At the r2SCAN+U level, Pb5CuSe4O12Cl4 (space group C2/c, no. 15) shows a calculated E_g of 1.86 eV. At the hybrid DFT (HSE06) level, rubidium tetraselenotungstate (Rb2WSe4) (space group Pnma, no. 62) shows a calculated E_g of 2.14 eV. According to hybrid DFT (HSE06), ordered Ti0.25Zr0.75 (space group P4/mmm, no. 123) (at the lattice parameters of TiTa3) has a calculated E_g of 0.00 eV. In the lab, unstrained Ti0.25Zr0.75 (alloy, α (hcp), P63/mmc) shows a band gap of 0 eV (a metal, no gap). According to vdW-DF3-opt1, hafnium sesquioxide (Hf2O3) (space group C2/m, no. 12) (uniaxially strained by +1.5% along [010]) has a calculated E_g of 0.00 eV. At the DFT-LDA level, ordered Sc0.6Al0.4N (space group I4/mmm, no. 139) (remark: doubtful: the gap is so narrow that the bands may be crossed or inverted) shows a calculated E_g of 0.11 eV. According to hybrid DFT (HSE06), Sr2GeF8 (space group C2/m, no. 12) has a calculated E_g of 7.59 eV. At the SOGGA level, Ir2Zr12TeSe3 (space group P-6, no. 174) shows a calculated E_g of 0.00 eV. According to r2SCAN+rVV10, CeCs3Sb2Te6 (space group C2/m, no. 12) has a calculated E_g of 1.00 eV. At the r2SCANh level, RbScSe2O6 (space group P6_3mc, no. 186) (using the r²SCAN-relaxed structure) shows a calculated E_g of 5.63 eV. Experiment gives it an optical gap of 4.9 eV (298 K, UV-vis diffuse reflectance). According to DFT (PBEsol), ordered Cd0.5Hg0.5S (space group C2, no. 5) (+2.4% (010) biaxial strain, out-of-plane dimension fixed) has a calculated E_g of 0.71 eV. At the hybrid DFT (HSE06) level, AlGa3P2Sb2 (space group P3m1, no. 156) shows a calculated E_g of 0.00 eV. At the hybrid DFT (HSE06) level, GdWN3 (space group Pna21) shows a calculated E_g of 2.01 eV. At the DFT (r2SCAN) level, Sn3AlBa3 (space group C2/m, no. 12) shows a calculated E_g of 0.00 eV. At the evGW@r2SCAN level, MoNiF6 (space group R-3, no. 148) (ε = +2.4% along [0001], all other strain components zero) shows a calculated E_g of 4.47 eV. At the SCAN level, Ga3As2Sb (space group P3m1) (on the lattice of Al3As2Sb) shows a calculated E_g of 0.00 eV. At the HSEsol level, Sn8Pb7LiTe16 (space group Cm, no. 8) shows a calculated E_g of 0.00 eV. At the hybrid DFT (HSE06) level, Fr2KYbF6 (space group Fm-3m) shows a calculated E_g of 6.77 eV. At the hybrid DFT (HSE06) level, MnCoTeO6 (space group P4_2nm, no. 102) shows a calculated E_g of 1.12 eV. At the hybrid DFT (HSE06) level, Gd4LiH3Cl8 (space group Pm, no. 6) shows a calculated E_g of 1.32 eV. At the DFT (r2SCAN) level, antiperovskite Mn3IrN (space group Pm-3m) shows a calculated E_g of 0.00 eV. According to WC, YLa3Ba3O9 (space group R3, no. 146) has a calculated E_g of 3.07 eV. According to hybrid DFT (HSE06), Sn6AuCo (10-10) (space group R-3, no. 148) (9.1 Å thick layer) has a calculated E_g of 0.00 eV. At the hybrid DFT (HSE06) level, Ba2V2Te2O11 (space group P21/m) shows a calculated E_g of 4.58 eV. According to hybrid DFT (HSE06), OsCaSr2O6 (space group P2_1/c, no. 14) has a calculated E_g of 1.35 eV.